compound  space group  case  theory  remark  result  experiment
La₃SbN  Cmmm, #65  121Sb Mössbauer effect  r2SCAN+rVV10  -  isomer shift (IS) at the Sb site relative to InSb 1.35 mm/s  -
zinc-blende Si₀.₅Ge₀.₅  F4̄3m, #216  Sn_{Ge}–B_{Ge} complex, atomically ordered alloy  HSE  B_Ge–Sn_Ge(-1) can rearrange into a lower defect; Sn_Ge(0) can rearrange into a lower defect  pairing energy (EF at the VBM, positive means attraction) 0.06 eV; pairing energy (EF at midgap, positive means attraction) 0.06 eV; pairing energy (EF at the CBM, positive means attraction) 0.06 eV; pairing energy (neutral pair from neutral constituents, positive means attraction) 0.06 eV  -
InSc₃SeTe₅  R3m, #160  -  HSE06+D3(BJ)  -  calculated band-gap energy 0.83 eV  -
Ra₂CoF₆  I4/mmm, #139  -  r2SCAN+U  -  ⟨μ_spin(Co)⟩ including induced moments 3 μB  -
beta1-Ni₃Si  -  -  vdW-DF3-opt2  -  ΔHf -0.46 eV atom⁻¹  formation enthalpy -149 kJ/mol (298 K)
αII-VO(PO₄)  -  -  r2SCAN+rVV10  -  density of states effective mass for electrons 6.5 m_0; effective conduction band density of states (300 K) 4.1e+20 cm^-3; CB1–CB2 separation 0.23 eV; valence-band hole effective mass 7.8 m_0; density of states effective mass of holes 20 m_0; effective density of states in the valence band at room temperature 2.3e+21 cm^-3  -
cotunnite-type SnCl₂  Pnma, #62  -  r2SCAN+rVV10  -  K0 21 GPa  bulk modulus 31 GPa (powder, high-pressure XRD equation of state)
ordered Sr₃.₅Ca₀.₅PdO₆  R32, #155  -  r²SCAN  signs depend on the cell's orientation  ionic Pockels coefficient r11 -0.39 pm/V; ionic Pockels coefficient r41 0.22 pm/V  -
Na₂AcPuSe₄  P2/m, #10  -  r2SCAN+rVV10  -  magnetization 0.26 T  -
ilmenite CoTiO₃  -  at a temperature of 300 K  r2SCAN+U  -  lattice thermal conductivity κL 10 W/(m K); κ_lat without phonon-isotope scattering 10 W/(m K); lattice thermal conductivity at a grain size of 100 nm 6.2 W/(m K); phonon thermal diffusivity 3.3 mm²/s; isochoric volumetric heat capacity 3.05 MJ/(m³ K); heat-capacity-weighted anharmonic phonon linewidth as a percentage of frequency 2.2  -
KCuVCl₆  C2, #5  -  r2SCAN+U+rVV10  -  effective density of states in the valence band at room temperature 4.6e+20 cm^-3; VB1–VB2 splitting in the spin channel of the VBM 0.03 eV; energy distance to the opposite-spin VBM 0.41 eV  -
Mg₂CaBN₃  P6₃/mmc, #194  -1% biaxial strain parallel to (0001)  HSE  -  calculated band-gap energy 0.87 eV  -
(001) Nb₂Rh₂GaSb surface  I4̄2d, #122  a half-occupied layer of Rh termination above Nb₂GaSb  r²SCAN  -  displacement of surface rhodium atoms away from the middle of the slab -0.28 Å  -
TiVSi  Pnma, #62  -  r²SCAN  -  average net Bader charge per Ti atom 1.26 e; average net Bader charge per V atom 0.49 e; average net Bader charge per Si atom -1.75 e  -
HfNi₂B₂  I4/mmm, #139  -  r²SCAN  -  volume-normalised absorption cross-section of a small spherical particle in water over 400–700 nm 21 μm²/μm³; volume-normalised absorption cross-section of a small spherical particle in water over 700–1350 nm 3.9 μm²/μm³  -
RhTe6I3  R-3c  Te vacancy  r2SCAN+rVV10 with HSE06 band edges  further charges may be stable  emission FWHM at room temperature for electron capture in charge state +1 0.22 eV  -
Na₂LaTlI₆  R3, #146  -  r²SCAN  -  minimum optical phonon frequency ω_min at the Γ point (imaginary modes negative) 26.72 cm-1; mean high-frequency relative permittivity 3.741; directionally averaged long-wavelength refractive index 1.934; linear birefringence (e-ray index minus o-ray index) 0.002  -
sørensenite (Na₄Be₂SnSi₆O₁₈·2H₂O)  -  -  r²SCAN  -  electric field gradient (EFG) Vzz at tin nuclei -2.05 ×10²¹ V/m²; EFG asymmetry parameter η at the Sn site 0.26  -
C₁₄H₁₈Br₂I₂N₂  P1̄, #2  -  r2SCAN+rVV10  -  mh* at 6° from [110] 3.8 m_0; mh* at 3° from [101] 20 m_0  -
Sr₂ZnBiP  P2₁/m, #11  -  r2SCAN+rVV10  -  elastic stiffness constant C44 26.6 GPa; elastic stiffness constant C55 13.4 GPa; elastic stiffness constant C66 23.4 GPa; elastic stiffness constant C15 7.1 GPa; elastic stiffness constant C25 -1.1 GPa; elastic stiffness constant C35 0.7 GPa  -
wurtzite GaN  P6₃mc, #186  Hᵢ–O_{N} complex  HSE  -  pairing energy (EF at the VBM, positive means attraction) -0.52 eV; pairing energy (EF at midgap, positive means attraction) -0.52 eV; pairing energy (EF at the CBM, positive means attraction) 0.96 eV; pairing energy (neutral pair from neutral constituents, positive means attraction) 1.70 eV  -
Ni₃Ir  Pnma, #62  -  r²SCAN  -  magnetization M 0.67 Bohr magnetons per atom  -
ZnGeAsP  I2₁2₁2₁, #24  -  evGW0 from r2SCAN  -  evGW0 direct band gap 1.74 eV  -
Nd(HSeO₃)(SeO₃)·2H₂O  P2₁2₁2₁, #19  -  r2SCAN+rVV10 shifted to the HSE06 gap  4f levels left out  direct absorption onset at α = 1 μm⁻¹ 6.16 eV; calculated excess of the optical onset over the energy gap 0.12 eV; direct absorption onset at α = 10 μm⁻¹ 6.23 eV; absorption coefficient at 589 nm from direct transitions 0.00 per μm; ideal solar cell efficiency η (thickness L = 0.5 μm, direct absorption) 0.0 %  -
AgSc₂In  P4/mmm, #123  -  PET-OMat-S (machine-learned potential)  -  modulus of rigidity (Hill average) 29.90 GPa; E_VRH 78.82 GPa; C11 129.0 GPa; C12 20.44 GPa; C13 66.61 GPa; C33 84.43 GPa  -
Y2Ir3ZnGa4  P-4m2  -  r²SCAN  -  wavelength of the reflectance dip 520 nm; minimum reflectance of the dip 49 %  -
ordered In₀.₂Ga₀.₄Al₀.₄As  I4̄m2, #119  -  GGA-PBEsol  without LO-TO splitting  maximum zone-center phonon frequency (no LO-TO splitting) 374 cm-1  -
AuScO₂  P6₃/mmc, #194  -  r²SCAN  -  hole effective mass mh* in the (001) plane 0.51 m_0; mh* along c 3.7 m_0  -
BeCd₃S₂Se₂  R3m, #160  (101̄0) plane strained biaxially by +1%, remaining dimensions unchanged  GGA-PBEsol  doubtful  mean high-frequency relative permittivity 6.816; directionally averaged long-wavelength refractive index 2.611  -
Hf2Ni2Sn  P42/mnm  -  r²SCAN  -  electric field gradient (EFG) Vzz at nickel nuclei -2.77 ×10²¹ V/m²; EFG asymmetry parameter η at the Ni site 0.69; abs(CQ) for Ni 10.9 MHz; highest Ni NQR frequency 5.84 MHz; electric field gradient (EFG) Vzz at tin nuclei 11.3 ×10²¹ V/m²; EFG asymmetry parameter η at the Sn site 0.00  -
IrPdCuAl  F4̄3m, #216  -  GAM  -  ΔHf -0.46 eV atom⁻¹  -
NbTa2Mo  F-43m  -  rSCAN  -  ΔHf -0.05 eV atom⁻¹  -